DFT results

According to isotropic Eliashberg theory in PBEsol, Cu2ScS4 (space group P-3m1) has an isotropic Migdal–Eliashberg critical temperature of 0.0 K.

At the r2SCAN meta-GGA level, ThUAs2 (space group P4/mmm) shows a mean atomic volume of 27 Å³/atom.

According to r2SCAN meta-GGA, LaPtBeH (space group P4/nmm) has a formation energy from the elements of -0.8 eV/atom.

In experiments on unstrained KCl (sylvine, Fm-3m), the density is 1984 kg/m³. According to DFT (PBE), rock-salt KCl (-2.4% biaxial strain in the (001) plane) has a density of 1.983 g cm⁻³, a mean nearest-neighbour (NN) spacing of 3.114 Å, a shortest K nearest-neighbour distance of 3.114 Å, a longest K bond length in the first coordination shell of 3.218 Å and a strain perpendicular to the (001) plane of 0.862 %.

According to PBE linear response, Monte Carlo, TiMn (space group Pm-3m) (transition: Curie) has a Curie temperature from linear-response exchange parameters of 419 K.

As measured, BeF2 (phase not stated) has a formation enthalpy of -1027.4 kJ/mol (298 K). At the r2SCAN meta-GGA level, rutile-type BeF2 (space group P42/mnm) shows a formation energy from the elements of -3.2 eV/atom.

At the r2SCANh level, the cesium silver copper oxide Cs2AgCuO2 (space group C2/m) shows a calculated Eg (direct) of 2.18 eV and a density of 4.65 g cm⁻³.

At the r2SCAN meta-GGA level, Li2NbO2F (space group P6_3/mmc) shows a density of 4.81 g cm⁻³, an energy relative to the most stable decomposition products of 3 meV per atom and an atomization energy per atom of 5.48 eV/atom.

Measurements on LaNbO4 (monoclinic fergusonite, C2/c) find a band gap of 4.35 eV (powder, UV-vis diffuse reflectance). At the HSE06 hybrid DFT level, t-LaNbO4 shows a calculated Eg of 5.9 eV.

According to PET-OMat-S (machine-learned potential), the molybdenum nitride Mo8N5 (space group P-4m2) has a formation energy from the elements of -0.3 eV/atom.

According to GW (G0W0@HSE06), the platinum hafnium oxide PtHfO4 (space group Cmmm) (start: HSE06) has a calculated Eg of 2.9 eV.

According to HSE06 hybrid DFT, the lead platinum iodide PbPtI6 (space group R-3) has a calculated Eg of 1.0 eV.